First-principles data

* Sr3AlAs3 in Pnma: r2SCAN+rVV10 energy above hull 14 meV/atom, cohesive energy 3.94 eV/atom, density 4.37 g/cm³ [expt.: Sr3AlAs3 (orthorhombic): density 4.29 g/cm³ (200 K, from X-ray cell)]
* ordered Cs0.4Na0.6I in C2/m: r2SCAN+rVV10 energy above hull 33 meV/atom, cohesive energy 2.79 eV/atom, density 3.82 g/cm³, formation energy with spin-orbit coupling -1.557 eV/atom
* rubidium tetrabromoaurate in P2_1/c: r2SCAN+rVV10 energy above hull 0.0 meV/atom, cohesive energy 2.62 eV/atom, density 5.11 g/cm³, formation energy with spin-orbit coupling -0.856 eV/atom [expt.: formation enthalpy -497.5 kJ/mol (isoperibol solution calorimetry); RbAuBr4 (phase not stated): density 4.92 g/cm³ (pycnometry)]
* CsRbRuO4 in P2_1/m: r²SCAN energy above hull 19 meV/atom, cohesive energy 4.20 eV/atom, density 4.32 g/cm³
* Ce4AuN4Br3 in Amm2: r²SCAN energy above hull 55 meV/atom, cohesive energy 5.27 eV/atom, density 7.21 g/cm³, formation energy with spin-orbit coupling -1.727 eV/atom
* TlP15 in P-1: r2SCAN+rVV10 energy above hull 2 meV/atom, cohesive energy 3.49 eV/atom, density 3.08 g/cm³, formation energy with spin-orbit coupling -0.008 eV/atom
* RbAgS4 in P2_12_12_1: r2SCAN+rVV10 energy above hull 13 meV/atom, cohesive energy 3.18 eV/atom, density 3.54 g/cm³
* TlZnScCl6 in P-31c: r2SCAN+rVV10 energy above hull 32 meV/atom, cohesive energy 3.64 eV/atom, density 3.54 g/cm³, formation energy with spin-orbit coupling -1.824 eV/atom
* Ba6RhP2I3 in C2/m: r2SCAN+rVV10 energy above hull 0.0 meV/atom, cohesive energy 4.02 eV/atom, density 4.89 g/cm³, formation energy with spin-orbit coupling -1.463 eV/atom
* C16H16BrNO3 in P-1: r2SCAN+rVV10 energy above hull 285 meV/atom, cohesive energy 4.87 eV/atom, density 1.63 g/cm³
* Fe(AsF3)2(AsF6)2 in P2_1/c: r2SCAN+U+rVV10 energy above hull 4 meV/atom, density 3.70 g/cm³
* FrEuCl3 in P4/mbm: r2SCAN+rVV10 energy above hull 0.0 meV/atom, density 4.61 g/cm³, formation energy with spin-orbit coupling -2.610 eV/atom
* La2AcO4Br in P4/mmm: r²SCAN energy above hull 44 meV/atom, cohesive energy 6.51 eV/atom, density 6.46 g/cm³, formation energy with spin-orbit coupling -3.496 eV/atom
* Pu2SeF4 in R-3m: r2SCAN+U energy above hull 0.0 meV/atom, density 9.55 g/cm³
* Ca4CeN4 in C2/m: r²SCAN energy above hull 40 meV/atom, cohesive energy 4.66 eV/atom, density 3.69 g/cm³
* ErBiSe3 in P2_1/m: r2SCAN+rVV10 (remark: 4f levels left out) energy above hull 35 meV/atom, density 6.94 g/cm³, formation energy with spin-orbit coupling -1.228 eV/atom